Simulation summary

| Crystal | Symmetry | System | Theory | Remark | Result | observed |
|---|---|---|---|---|---|---|
| LuZr2Ga3 | Cmcm | - | r2SCAN | - | E_form -0.7 eV per atom | - |
| Ti2IrPtSi4 | Pm, #6 | +0.5% uniaxial strain along [010] | PET-MAD-S 1.6 (machine-learned potential) | - | volume per atom 15 Å3/atom | - |
| TbTe | Fm-3m | - | r2SCAN | - | volume per atom 29 Å3/atom | volume = 28.51 Å³/atom (diffraction) |
| TaWMo2 | P2/m, #10 | - | PBEsol | without LO-TO splitting | top zone-centre optical mode 242 1/cm | - |
| Li3Pb4 | P4/mmm, #123 | - | r2SCAN | with spin-orbit coupling | decomposition energy (negative if stable) 47 meV/atom | - |
| Li6BiH2I | P6_3/mmc, #194 | - | DD-RSH-CAM with spin-orbit coupling | - | theoretical band gap 2.1 eV | - |
| Ca15CrS16 | I4/mmm, #139 | species: O2 | r2SCAN | - | energy liberated on incorporation of O2 5.72 eV per molecule; relative mass taken up as O2 in the first step 2.2 % | - |
| InZrCl4F | C2/m, #12 | - | r²SCAN+rVV10 | without LO-TO splitting | top zone-centre optical mode 433 1/cm | - |
| hcp Mg | P6_3/mmc, #194 | +0.5% biaxial strain in the (0001) plane | PBE+D3 | - | (ρλ)_c 9.127 10⁻¹⁶ Ω m²; E_strain 0.328 meV/atom; mean in-plane normal stress in the tension-positive convention 0.427 GPa | - |
| AlAs | - | - | revPBE | - | orientationally averaged effective hole mass (harmonic average) 0.240 m0 | - |
| tetragonal PbTiO3 | P4mm, #99 | +2.4% biaxial strain in the (100) plane, other dimensions held | PBE | - | E_strain 6.775 meV/atom; mean in-plane normal stress in the tension-positive convention 3.211 GPa | - |
| CaCuSb2 | P4/nmm, #129 | - | r²SCAN+rVV10 | - | lowest of the three principal plasma energies 2.67 eV; solar absorption efficiency of a flat surface 37 %; localized surface plasmon resonance quality factor −ε_1/ε_2 at 633 nm 0.86; reflectivity R(λ = 633 nm) 61 %; daylight transmittance at a film thickness of 10 nm 62 %; polarization contrast in reflectance at 633 nm 42 points | - |
| wurtzite GaP | - | (11-20) face, 9.7 Å film | HSE06@PBE | - | theoretical band gap 2.3 eV | GaP (wurtzite, P63mc): band gap = 2.13 eV (nanostructure, 4 K) |
| Cs3Bi2Mn2O9 | R32, #155 | - | r²SCAN+U | - | volume per atom 19 Å3/atom | - |
| NaLaHgSe3 | R3m, #160 | - | DD-r²SCANH with spin-orbit coupling | - | theoretical band gap 1.6 eV | - |
| RbHgAs | P6_3/mmc, #194 | - | r²SCAN+rVV10 | - | theoretical density 6.37 g/cm^3; decomposition energy (negative if stable) -35 meV/atom; cohesive energy of the solid 1.99 eV per atom; electronic density of states at the Fermi level N(E_F) 0.03 per eV per atom | - |
| NbBO4 | I-4, #82 | - | r2SCAN | - | volume per atom 18 Å3/atom | NbBO4 (I41/amd): volume = 8.81 Å³/atom (diffraction) |
| Li7In | Fm-3m, #225 | - | linear response in r²SCAN | - | electron-phonon coupling strength 0.54 | - |
| GaS | R-3m, #166 | free-standing 2D crystal, 2 layers | vdW-DF-C09 | - | cleaving energy 0.4 J m⁻² | - |
| AgIn | P-6m2, #187 | - | PBEsol | - | (ρλ)_ab 11.22 10⁻¹⁶ Ω m²; (ρλ)_c 11.58 10⁻¹⁶ Ω m² | - |
| Li2HgO2 | Pmm2, #25 | - | r2SCAN | - | theoretical density 6.15 g/cm^3; cohesive energy of the solid 3.28 eV per atom | - |
| Li2Ba4Cd3As6 | Cmcm, #63 | - | HSE06 | - | theoretical smallest direct band-gap energy E_g,dir 1.03 eV | - |
| rock-salt CaO | Fm-3m | +3% uniaxial strain along [001] | PBE | - | volume per atom 15 Å3/atom | unstrained CaO (Fm-3m): volume = 13.92 Å³/atom (300 K, diffraction) |
| ZrBH | R-3m | - | PBEsol | - | magnetic moment 0.0 Bohr magnetons per atom | - |
| Hf2Li | I4/mmm, #139 | - | PET-OMat-S (machine-learned potential) | - | VRH shear modulus G 28.73 GPa; E_Hill 70.22 GPa; c11 132.9 GPa; c12 35.61 GPa; c13 33.46 GPa; c33 29.13 GPa | - |
| Eu3TlO | Pm-3m, #221 | - | r2SCAN | - | magnetic moment 0.0 Bohr magnetons per atom | - |
| Cs3NaBe2F8 | P-3m1, #164 | - | r2SCAN | - | theoretical density 4.10 g/cm^3; decomposition energy (negative if stable) 5 meV/atom; cohesive energy of the solid 4.56 eV per atom | - |
| ε-FeO(OH) | - | - | spin-polarised G₀W₀@HSE06 | - | energy of the lowest unoccupied d state relative to the CBM (G0W0 on HSE06) 0.00 eV | - |
| YGeI | P-3m1, #164 | - | r²SCAN+rVV10 | - | theoretical density 5.43 g/cm^3; decomposition energy (negative if stable) 85 meV/atom; cohesive energy of the solid 4.41 eV per atom; electronic density of states at the Fermi level N(E_F) 0.33 per eV per atom | - |
| La2NiMnO6 | P2_1/c, #14 | - | PBE | - | highest magnetic moment on any atom 2.55 Bohr magnetons; magnetic polarization J 0.49 T; magnetic energy difference ΔE = E_other − E_FM (lowest-energy other order) 5 meV per magnetic atom | saturation moment per atom = 0.42 μB (polycrystal, magnetization at 5 K); La2NiMnO6 (double perovskite): ordered moment = 3 μB (ceramic, for Mn, neutron diffraction) |
| HfZrCAs | P3m1, #156 | - | r2SCAN | - | (ρλ)_ab 11.89 10⁻¹⁶ Ω m²; (ρλ)_c 33.25 10⁻¹⁶ Ω m² | - |
| CeIrSi | P2_13, #198 | - | r2SCAN | - | theoretical density 9.38 g/cm^3; decomposition energy (negative if stable) -5 meV/atom; cohesive energy of the solid 6.30 eV per atom; electronic density of states at the Fermi level N(E_F) 0.57 per eV per atom | - |